Calculated properties

Within r²SCAN, Cu8Ag (Immm) is found to have a CIE 1976 lightness of 85, a CIELAB a* (+ red, − green) of 1, a colour coordinate b* of 8 and a colour coordinate C* (CIELAB) of 8.

Within r²SCAN+rVV10, rock-salt RbCl (Fm-3m) is found to have an energy separation between the two highest valence bands of 0.00 eV.

Mg substituting for Mn in Mn3Fe2Si3 (P63/mcm) (1 in 12) was studied in HSE06, where its electronic DOS in a window of about ±0.4 eV centered on the Fermi energy equals 0.272 states/eV per atom, its spin polarisation in the vicinity of the Fermi level equals -28.30 %, its total magnetization of the cell equals 50.31 μ_B and its max. atomic spin moment ms equals 3.618 μ_B.

AcTeF (P-6m2) was studied in r²SCAN+rVV10, where its mean Bader charge on actinium atoms equals 2.13 e, its mean Bader charge on tellurium atoms equals -1.26 e and its mean Bader charge on fluorine atoms equals -0.87 e.

Within r²SCAN, La4Pt3Ag (Pmm2) is found to have a shortest La–Pt distance of 2.93 Å and a shortest Pt–Ag distance of 2.98 Å.

CeRhIn5 (P4/mmm) was studied in HSE06 (remark: in its own antiferromagnetic order), where its net magnetization equals 0.0 μ_B/atom.

Within r²SCAN+rVV10 with HSE06 band edges, a film of cubic CdTe(110) on cubic SiC2N4(110) is found to have a valence band offset of CdTe with respect to SiC2N4 of 1.70 eV and a conduction band offset of CdTe with respect to SiC2N4 of -2.57 eV.

Within r²SCAN, Sc3Pd5In (P63/mcm) is found to have a scandium electric field gradient (Vzz) of 1.57 ×10²¹ V/m², an asymmetry parameter of the electric field gradient at Sc of 0.60, a Sc quadrupolar coupling magnitude of 8.37 MHz, a highest NQR transition frequency for Sc of 1.73 MHz, an indium electric field gradient (Vzz) of -1.16 ×10²¹ V/m² and an asymmetry parameter of the electric field gradient at In of 0.00.

Within rVV10, Se-site Sb (site 4 of 5) in HfSn4Se10 (C2/m) (1/20 substitution) (remark: doubtful: it relaxed to a cell whose proportions differ from the given one's by over 8%) is found to have an electronic DOS in a window of about ±0.4 eV centered on the Fermi energy of 0.309 states/eV per atom.

Within r²SCAN+rVV10, Ba2ZrS4 (P21/m) is found to have a number of electrons in occupied 5p states per Ba atom of 6.0, a barium 5p band centre (filled states only, valence band top at zero) of -11.92 eV, a number of electrons in occupied 4d states per Zr atom of 2.8, a number of electrons in occupied 3p states per S atom of 5.0 and a sulfur 3p band centre (filled states only, valence band top at zero) of -1.37 eV.

Within r²SCAN, Li3Y2ScSe6 (C2/m) is found to have a hull distance of 6 meV atom⁻¹, a cohesion energy of 4.59 eV atom⁻¹ and a ρ_calc of 4.44 g cm⁻³.

Sr2LaCu3O6 (P4/mmm) was studied in r²SCAN+U, where its hull distance equals 36 meV atom⁻¹ and its ρ_calc equals 5.75 g cm⁻³.

wurtzite ZnTe (ε_biax = +1% in the (11-20) plane) was studied in MACE-MPA-0 (machine-learned potential) (remark: without LO-TO splitting), where its maximum zone-center phonon frequency (no LO-TO splitting) equals 164 cm-1. In the lab, unstrained ZnTe (zinc blende, F-43m) shows a highest zone-centre phonon of 177 cm⁻¹ (single crystal, 300 K, off-resonance Raman).

a cubic HfN(100)/cubic ScPt3(100) stack was studied in r²SCAN+rVV10, where its interface separation energy equals 3.79 J/m², its shortest nearest-neighbor distance across the interface equals 2.55 Å and its Φ(HfN) − Φ(ScPt3) equals -2.96 eV.

Within r²SCAN, Zn3Al (C2/m) is found to have a mean Bader charge on zinc atoms of -0.23 e and a mean Bader charge on aluminum atoms of 0.70 e.

Co in an interstitial position in 2H-MoS2 was studied in r²SCAN+rVV10 with HSE06 band edges, where its E_ZPL (hole capture, initial charge -1) equals 0.86 eV, its relaxation energy for hole capture in charge state -1 equals 0.09 eV, its mean energy of the phonons coupled to hole capture by a centre of charge -1 equals 39 meV, its lower bound to the Huang-Rhys S factor for hole capture at a centre in charge state -1 equals 2.3, its classical NMP hole-capture barrier (initial charge state -1) equals 1.64 eV and its peak emission energy Eem for hole capture at charge -1 (if radiative) equals 0.77 eV.

Within r²SCAN+U, SrMn3O4 (P21) is found to have a calculated smallest direct band-gap energy Eg,dir of 1.18 eV.

CaTe3 (Aea2) was studied in PBEsol (remark: without LO-TO splitting), where its maximum zone-center phonon frequency (no LO-TO splitting) equals 170 cm-1.

Fe3B7O13I boracite (F-43c) was studied in r²SCAN+U, where its number of electrons in occupied 3d states per Fe atom equals 6.2, its iron 3d band centre (filled states only, valence band top at zero) equals -3.38 eV, its number of electrons in occupied 2p states per B atom equals 1.1, its boron 2p band centre (filled states only, valence band top at zero) equals -7.08 eV, its number of electrons in occupied 2p states per O atom equals 5.0 and its oxygen 2p band centre (filled states only, valence band top at zero) equals -4.89 eV.

Hf2VAl (P4/mmm) was studied in r²SCAN, where its elastic stiffness constant C11 equals 168 GPa, its elastic stiffness constant C12 equals 108 GPa, its elastic stiffness constant C13 equals 94.1 GPa, its elastic stiffness constant C33 equals 169 GPa, its elastic stiffness constant C44 equals 90.0 GPa and its elastic stiffness constant C66 equals 88.0 GPa.

Mg6ScS8 (Fm-3m) was studied in r²SCAN, where its unscreened Drude plasma energy equals 1.91 eV, its energy of the lowest plasmon mode equals 18.51 eV, its αs (opaque sample) equals 81 %, its daylight transmittance of a 10 nm film equals 95 % and its average imaginary part of the interband relative permittivity (800–2500 nm) equals 4.0.

Within r²SCAN, ThRu4B4 (I41/acd) is found to have a vF of 2.71 10⁵ m/s.

A (101)-oriented surface of AgCd2InS4 (I-42m) (terminated by half a layer of Ag over S, from the bulk band edges) was studied in r²SCAN+rVV10, where its surface ionisation energy equals 6.0 eV.

Within r²SCAN shifted to the HSE06 gap, Cs2YPuO6 (Fm-3m) is found to have a direct absorption onset at α = 10 μm⁻¹ of 2.97 eV, an absorption coefficient at 589 nm from direct transitions of 0.00 per μm and a limiting efficiency of a 0.5-micrometre-thick solar cell based on the direct absorption spectrum of 5.5 %.